DFT results

compound	symmetry	system	theory	remark	result	experimental value
Fe(100) (Im-3m) on top of SrTiO3(100) (Pm-3m)	-	-	r2SCAN+rVV10	this method failed a lab check: work of separation	work of separation (WoS) 2.70 J/m2	-
orthorhombic Sr3ThTe7	Imm2	-	r2SCAN+rVV10	-	main component V_zz of the EFG tensor at Th 9.47 ×10²¹ V/m²; asymmetry parameter of the electric field gradient at Th 0.51; unsigned quadrupole coupling constant (QCC) of Th 712 MHz; Th NQR frequency ν_NQR (highest line) 204 MHz	-
(110) tetragonal HfPd2Ag surface	P4/mmm	4.8 Å film	PET-OMat-S (machine-learned potential)	-	specific surface energy 1.23 J/m2	-
orthorhombic Hf5C4N	Immm	dilute Cu solute	r2SCAN	it replaces C; with a chemical potential of -1.92 eV for the replaced atom	solution energy relative to the elemental solute 2.07 eV	-
K3ErBi2S6	C2/m	-	r2SCAN+rVV10	4f levels left out	calculated min. direct gap 2.47 eV	-
(101) tetragonal Sc3Zn5 surface	I4/mmm	terminated by half a layer of Zn, with Zn and Sc beneath	r2SCAN	-	outward relaxation of surface Zn atoms relative to the slab center -0.31 Å	-
orthorhombic Ba2NiSi3	Fmmm	-	r2SCAN	-	lightness (L*) 63; a* 3; CIE 1976 b* coordinate -8; C* 9	-
(10-11) rhombohedral Ti2Ru3As2 surface	R3m	As-terminated, with Ru, Ti, Ru, As and Ru beneath, from the bulk band edges	HSE06	-	valence band maximum below the vacuum level 4.42 eV	-
galena (lead(II) sulfide)	-	Pb vacancy hopping, ion charge: 2, path: the easiest	r2SCAN+rVV10 on a learned potential's paths	-	E_mig 1.80 eV	-
cubic uranium dinitride	Fm-3m	-	r2SCAN	-	energy above the hull (EAH) 0.0 meV atom⁻¹; E_coh 6.57 eV per atom; ρ_calc 12.12 g/cm3; energy of formation including the spin-orbit interaction -1.621 eV per atom	density = 11.73 g/cm³ (cubic, theoretical (full) density)
Fe2(C2O4)(HPO4)2·4H2O	P21/c	-	r2SCAN+U+rVV10	-	cell volume per atom 9.4 Å³/atom	volume = 9.59 Å³/atom (120 K, diffraction)
P-6m2 NbN(10-12) on I-4 ZnIn2Se4(001), fit 4	-	-	r2SCAN+rVV10	this method failed a lab check: work of separation	work of separation (WoS) 2.54 J/m2	-